[DFT (PBEsol)] SnCd6Sc2C in R3m, no. 160: volume = 20.2 Å³ per atom
[MACE-MPA-0 (machine-learned potential)] Nb2CSn MAX phase: volume = 16.1 Å³ per atom
[r2SCAN+rVV10] YScSe3 in Cmcm: volume = 23.4 Å³ per atom
[DFT (PBE)] Pd3Sr2O8 in R-3m, no. 166: volume = 14.4 Å³ per atom
[PET-MAD-S 1.6+D3(BJ) (machine-learned potential)] ZnH2O2 in P-3m1: volume = 7.9 Å³ per atom [lab value: ZnH2O2 (P212121): volume 10.65 Å³/atom (50 K, diffraction)]
[PET-OMat-S (machine-learned potential)] O3-ScNaO2, under 4 GPa pressure: volume = 11.6 Å³ per atom [lab value: ScNaO2 (R-3m) at ambient pressure: volume 11.77 Å³/atom (diffraction)]
[PET-OMat-S (machine-learned potential)] c-boron phosphide: volume = 11.7 Å³ per atom [lab value: volume 11.68 Å³/atom (diffraction)]
[DFT (PBE)] Ni2ThSi2 in I4/mmm, no. 139: volume = 16.0 Å³ per atom [lab value: volume 15.87 Å³/atom (diffraction)]
[MACE-MPA-0 (machine-learned potential)] B2 MgY in Pm-3m: volume = 27.6 Å³ per atom [lab value: volume 27.20 Å³/atom (diffraction)]
[r2SCAN meta-GGA] BeAs in I41/amd, no. 141: volume = 16.3 Å³ per atom
[r2SCAN meta-GGA] CsCu(ClO4)Cl2 in Cmcm: volume = 21.9 Å³ per atom
[PET-OMat-S (machine-learned potential)] Al2InN3 in I-4m2, no. 119, -4.5% (001) biaxial strain: volume = 11.7 Å³ per atom
[r2SCAN meta-GGA] c-boron nitride, uniaxial strain ε = +1.2% along [001]: volume = 5.9 Å³ per atom [lab value: unstrained BN (F-43m): volume 5.91 Å³/atom (diffraction)]
[PET-MAD-S 1.6 (machine-learned potential)] TiTa3C4 in Pm-3m, no. 221: volume = 10.9 Å³ per atom
[r2SCAN meta-GGA] L21 InAg2Sc: volume = 19.1 Å³ per atom [lab value: volume 18.97 Å³/atom (diffraction)]
[r2SCAN+rVV10] AlMnSb2O6 in P1, no. 1: volume = 14.3 Å³ per atom